{"formula": "cubic AlIrMo6", "sg": "Pm-3, No. 200", "xc": "vdW-DF-cx", "volume [Å³/atom]": 15.2}
{"formula": "tetragonal Au14CrMg", "sg": "P4/mmm, No. 123", "xc": "DFT-r2SCAN", "volume [Å³/atom]": 17.4}
{"formula": "tetragonal MnMg7O8", "sg": "P4/mmm, No. 123", "xc": "SevenNet-l3i5 (machine-learned potential)", "volume [Å³/atom]": 9.9}
{"formula": "Ca5In4Sn", "sg": "P4/mmm", "xc": "MACE-MPA-0 (machine-learned potential)", "volume [Å³/atom]": 28.9}
{"formula": "tetragonal Sn4Nb", "sg": "I-42m, No. 121", "xc": "DFT-PBEsol", "volume [Å³/atom]": 24.5}
{"formula": "rhombohedral Sn6TlZn7Rb3Sb10", "sg": "R3c, No. 161", "xc": "DFT-HSE06", "volume [Å³/atom]": 31.0}
{"formula": "Ti5Fe3", "sg": "P4/mmm", "xc": "DFT-r2SCAN", "volume [Å³/atom]": 13.7}
{"formula": "orthorhombic SnEu2S4", "sg": "Pbam, No. 55", "xc": "DFT-r2SCAN", "volume [Å³/atom]": 24.3, "experimental value": "SnEu2S4 (Pnma): volume = 26.41 Å³/atom (diffraction)"}
{"formula": "Cu2PtSi", "sg": "Pnma", "xc": "DFT-r2SCAN", "volume [Å³/atom]": 13.2}
{"formula": "monoclinic Y4CaS7", "sg": "Cm, No. 8", "xc": "DFT-r2SCAN", "volume [Å³/atom]": 23.2}
{"formula": "monoclinic TlInC2O6", "sg": "C2/c, No. 15", "xc": "DFT-r2SCAN", "volume [Å³/atom]": 13.3}
{"formula": "trigonal Na2SeF6", "sg": "P-31m, No. 162", "xc": "DFT-r2SCAN", "volume [Å³/atom]": 13.3}
{"formula": "trigonal Ir2LaO6", "sg": "P-31m, No. 162", "xc": "DFT-r2SCAN", "volume [Å³/atom]": 13.6}
{"formula": "Sn5Ge4Si", "sg": "Imm2", "case": "at 4 GPa", "xc": "DFT-HSE06", "volume [Å³/atom]": 26.6}
{"formula": "orthorhombic Bi2MgCaNa2", "sg": "Pmc21, No. 26", "xc": "r2SCAN+rVV10", "volume [Å³/atom]": 29.0}
{"formula": "orthorhombic UAgRbS3", "sg": "Cmcm, No. 63", "xc": "r2SCAN+rVV10", "volume [Å³/atom]": 25.7, "experimental value": "volume = 25.76 Å³/atom (153 K, diffraction)"}
{"formula": "tetragonal SnIn3Ag12", "sg": "P4/mmm, No. 123", "xc": "vdW-DF", "volume [Å³/atom]": 20.8}
{"formula": "HgGa2Br6", "sg": "C2/c", "xc": "r2SCAN+rVV10", "volume [Å³/atom]": 32.9}
{"formula": "Li3Ga", "sg": "Fm-3m", "case": "-1.2% biaxial strain in the (110) plane", "xc": "DFT-r2SCAN", "volume [Å³/atom]": 15.6}
{"formula": "RuO2", "sg": "P42/mnm", "xc": "optB88-vdW", "volume [Å³/atom]": 10.6, "experimental value": "volume = 10.46 Å³/atom (diffraction)"}
{"formula": "tetragonal SnIn2La5", "sg": "I4/mcm, No. 140", "xc": "DFT-r2SCAN", "volume [Å³/atom]": 33.2}
{"formula": "orthorhombic Y4AsBiSb2", "sg": "Cmmm, No. 65", "case": "biaxial ε_∥ = -1.2%, (001) plane", "xc": "optB88-vdW", "volume [Å³/atom]": 28.7}
{"formula": "tetragonal SnSe2", "sg": "I-42d, No. 122", "xc": "DFT-HSE06", "volume [Å³/atom]": 33.5, "experimental value": "SnSe2 (P-3m1): volume = 25.73 Å³/atom (diffraction)"}
{"formula": "orthorhombic Ba2OSe", "sg": "Pmn21, No. 31", "xc": "r2SCAN+rVV10", "volume [Å³/atom]": 28.5}
{"formula": "PdAu", "sg": "Cm", "xc": "DFT-r2SCAN", "volume [Å³/atom]": 16.2}
{"formula": "rhombohedral AlB6N7", "sg": "R3, No. 146", "xc": "PET-OMat-S (machine-learned potential)", "volume [Å³/atom]": 9.8}
{"formula": "Mo5Ge3", "sg": "P63/mcm", "xc": "PET-OMat (a learned potential that was trained on PBE), at its own relaxed structure and not DFT's", "volume [Å³/atom]": 15.4}
{"formula": "Ca2Ir4ZnPb3", "sg": "P-4m2", "xc": "PET-OMAD-S (machine-learned potential)", "volume [Å³/atom]": 21.0}
{"formula": "monoclinic RhAg3F6", "sg": "C2/m, No. 12", "xc": "DFT-r2SCAN", "volume [Å³/atom]": 13.8}
{"formula": "tetragonal Ir2Th6O8H9", "sg": "P4/m, No. 83", "xc": "r2SCAN+rVV10", "volume [Å³/atom]": 11.6}
{"formula": "Ni3ZnN", "sg": "Pm-3m", "xc": "DFT-r2SCAN", "volume [Å³/atom]": 10.4}
{"formula": "Zr4Co2In5", "sg": "P2/m", "xc": "DFT-r2SCAN", "volume [Å³/atom]": 20.3}